{"formula": "iridium (111) on BaO-ended cubic perovskite-structured barium zirconate (001)", "xc": "r2SCAN+rVV10", "remark": "this method failed a lab check: a work of adhesion's change between two substrates", "work of separation [J/m²]": 0.860, "work of adhesion (at most twice the metal's surface energy) [J/m²]": 0.861, "contact angle [degrees]": 135}
{"formula": "cesium hexatantalate", "sg": "#87", "xc": "r2SCAN", "mean Bader basin volume (Cs) [Å³]": 38.2, "mean Bader basin volume (Ta) [Å³]": 9.5, "mean Bader basin volume (O) [Å³]": 16.6}
{"formula": "HfZr2Ni2Pd2Sb4", "sg": "#6", "xc": "r2SCAN", "plasma frequency [eV]": 1.31, "rms Fermi velocity [×10⁵ m/s]": 2.19, "resistivity times mean free path [×10⁻¹⁶ Ω m²]": 70.1, "lowest plasma frequency [eV]": 0.85, "highest plasma frequency [eV]": 1.68, "resistivity times mean free path along best axis [×10⁻¹⁶ Ω m²]": 51.4}
{"formula": "C19H13BrOS", "sg": "P-1", "xc": "HSE06", "theoretical band gap [eV]": 3.18}
{"formula": "Ga5N2As2Sb", "sg": "R3m", "xc": "r2SCAN", "energy of formation [eV/atom]": -0.07}
{"formula": "AuBrF6", "sg": "#4", "xc": "r2SCAN+rVV10", "vibrational free energy (50 K) [meV/atom]": 49, "vibrational free energy (100 K) [meV/atom]": 45, "vibrational free energy (200 K) [meV/atom]": 27, "vibrational free energy (298 K) [meV/atom]": 1, "vibrational free energy (600 K) [meV/atom]": -118, "vibrational free energy (1000 K) [meV/atom]": -333}
{"formula": "BaCaTa2O7", "sg": "#71", "xc": "r2SCAN", "remark": "without LO-TO splitting", "top optical phonon [cm-1]": 862}
{"formula": "amorphous Co61B34W5", "xc": "r2SCAN", "remark": "a learned potential made the glass", "harmonic heat capacity (100 K) [J/(g K)]": 0.191, "harmonic heat capacity (150 K) [J/(g K)]": 0.282, "harmonic heat capacity (200 K) [J/(g K)]": 0.344, "harmonic heat capacity (250 K) [J/(g K)]": 0.386, "harmonic heat capacity (300 K) [J/(g K)]": 0.416, "harmonic heat capacity (400 K) [J/(g K)]": 0.451}
{"formula": "In4AlN5", "sg": "#8", "case": "neutral N monovacancy (V_N) (site 4 of 5), 30-atom simulation cell", "xc": "TM", "theoretical widest gap near the Fermi level [eV]": 1.289, "theoretical gap between filled and empty levels [eV]": 0.000}
{"formula": "CaZn2Br6·6H2O", "sg": "#12", "xc": "HSE06", "theoretical least direct gap [eV]": 5.02, "theoretical band gap with spin-orbit coupling [eV]": 4.94}
{"formula": "Na2LiOCl", "sg": "#123", "xc": "PBEsol", "static permittivity": 10.5}
{"formula": "ZrSnSe3Te", "sg": "#9", "xc": "HSE06+D3(BJ)", "theoretical band gap [eV]": 0.45}
{"formula": "La2CoNi3Si4", "sg": "P-4m2", "xc": "r2SCAN", "site moments (Co) [μB]": 1.24}
{"formula": "Cu2MgO4", "sg": "#88", "xc": "r2SCAN", "mean phonon frequency (Cu) [cm-1]": 290, "mean phonon frequency (Mg) [cm-1]": 227, "mean phonon frequency (O) [cm-1]": 473}
{"formula": "amorphous Zr0.7La0.3O1.85 deposited on silicon", "xc": "r2SCAN", "remark": "a learned potential made the glass; this method failed its lab check", "insulator density [g/cm³]": 5.411, "insulator's optical permittivity": 4.270}
{"formula": "Nb2Ir3Ru3", "sg": "P-3m1", "case": "2 + 2 superlattice", "xc": "MACE-MPA-0 (machine-learned potential)", "shear modulus (Hill average) [GPa]": 135.9, "Young's modulus (Hill average) [GPa]": 356.7, "Poisson's ratio (Hill average)": 0.313, "longitudinal speed of sound in a polycrystal [km/s]": 5.821, "transverse speed of sound in a polycrystal [km/s]": 3.040, "elastic Debye temperature [K]": 410.1}
{"formula": "Ba2Au3As", "sg": "#69", "xc": "r2SCAN", "volume [Å³/atom]": 28.1}
{"formula": "zinc-blende beryllium selenide", "case": "under 10 GPa", "xc": "r2SCAN", "mean electronic relative permittivity": 5.717, "long-wavelength refractive index (mean over directions)": 2.391, "birefringence (extraordinary less ordinary index)": 0.000, "measured": "BeSe (F-43m) at ambient pressure: electronic permittivity 6.1"}
{"formula": "NbPd9Ag2", "sg": "#123", "case": "Pt substitutional on Pd (Pt_Pd) (site 1 of 4), 1 of 18 replaced", "xc": "r2SCAN", "substitution energy [eV]": -0.38}
{"formula": "orthorhombic ZnGeN2", "sg": "Pna21", "case": "interstitial N, in equilibrium with the phases into which the crystal would decompose", "xc": "r2SCAN with HSE06 band edges", "formation energy with Fermi level in mid gap [eV]": 5.15}
{"formula": "Li4TlF7", "sg": "#216", "xc": "r2SCAN shifted to the HSE06 gap", "onset of direct absorption at 10 per μm [eV]": 6.63, "direct absorption at 589 nm [per μm]": 0.00, "efficiency of an ideal solar cell 0.5 μm thick by direct absorption [%]": 0.0}
{"formula": "delafossite AgRhO2", "case": "Rh interstitial (Rh_i)", "xc": "HSE06", "transition level above valence band (0/-1) [eV]": 1.16, "transition level below conduction band (0/-1) [eV]": 0.95}
{"formula": "CuInSb2S5", "sg": "Cmc21", "xc": "r2SCAN", "hole mass (along a) [m_e]": 0.52, "hole mass (along c) [m_e]": 1.4}
{"formula": "Nb2Ti2MoWCo2", "sg": "#99", "case": "1/1 superlattice", "xc": "PET-OMat-S (machine-learned potential)", "shear modulus (Hill average) [GPa]": 52.87, "Young's modulus (Hill average) [GPa]": 144.5, "elastic constant C11 [GPa]": 263.2, "elastic constant C12 [GPa]": 161.9, "elastic constant C13 [GPa]": 118.9, "elastic constant C33 [GPa]": 299.0}
{"formula": "V5Ru2", "sg": "#12", "xc": "r2SCAN", "field gradient Vzz (Ru) [×10²¹ V/m²]": 3.29, "field gradient's asymmetry (Ru)": 0.45, "quadrupole coupling size (Ru) [MHz]": 36.5, "highest NQR line (Ru) [MHz]": 10.6}
{"formula": "InSnMoO6", "sg": "P42nm", "case": "at 300 K", "xc": "r2SCAN+U", "lattice thermal conductivity within one 100 nm grain (a) [W/(m K)]": 9.3, "lattice thermal conductivity within one 100 nm grain (b) [W/(m K)]": 9.3, "lattice thermal conductivity within one 100 nm grain (c) [W/(m K)]": 9.6}
{"formula": "platinum (111) on rock salt-structured calcium oxide (001)", "xc": "r2SCAN+rVV10", "remark": "this method failed a lab check: a work of adhesion's change between two substrates", "work of separation [J/m²]": 1.19, "work of adhesion (at most twice the metal's surface energy) [J/m²]": 1.19, "contact angle [degrees]": 116}
{"formula": "La2Ni4ZnSb3", "sg": "#115", "xc": "r2SCAN", "plasma frequency [eV]": 3.60, "rms Fermi velocity [×10⁵ m/s]": 4.30, "resistivity times mean free path [×10⁻¹⁶ Ω m²]": 17.3, "lowest plasma frequency [eV]": 2.79, "highest plasma frequency [eV]": 3.95, "resistivity times mean free path along best axis [×10⁻¹⁶ Ω m²]": 14.1}
{"formula": "HZO", "sg": "#7", "case": "complex of a La substitutional on Hf and a Ta substitutional on Hf (La_Hf–Ta_Hf), ordered alloy structure", "xc": "PBE0", "binding energy (positive if they attract) (La_Hf(0) + Ta_Hf(+1) → La_Hf–Ta_Hf(+1)) [eV]": 0.14, "binding energy (positive if they attract) (La_Hf(-1) + Ta_Hf(+1) → La_Hf–Ta_Hf(0)) [eV]": 0.27, "binding energy (positive if they attract) (La_Hf(-1) + Ta_Hf(0) → La_Hf–Ta_Hf(-1)) [eV]": 0.09, "binding energy (positive if they attract) (La_Hf(-1) + Ta_Hf(-1) → La_Hf–Ta_Hf(-2)) [eV]": 0.01}
{"formula": "TiTaNbIr", "sg": "#216", "xc": "r2SCAN", "lowest optical phonon at the zone centre (negative if imaginary) [cm⁻¹]": 153.8}
{"formula": "ZrPtSSe3", "sg": "#8", "case": "two-dimensional crystal, layer count 1", "xc": "LDA", "remark": "doubtful", "surface ionization energy [eV]": 5.53}
{"formula": "Ta8N", "sg": "P42/mnm", "xc": "r2SCAN", "elastic constant (C11) [GPa]": 350, "elastic constant (C12) [GPa]": 142, "elastic constant (C13) [GPa]": 180, "elastic constant (C33) [GPa]": 320, "elastic constant (C44) [GPa]": 89.3, "elastic constant (C66) [GPa]": 64.5}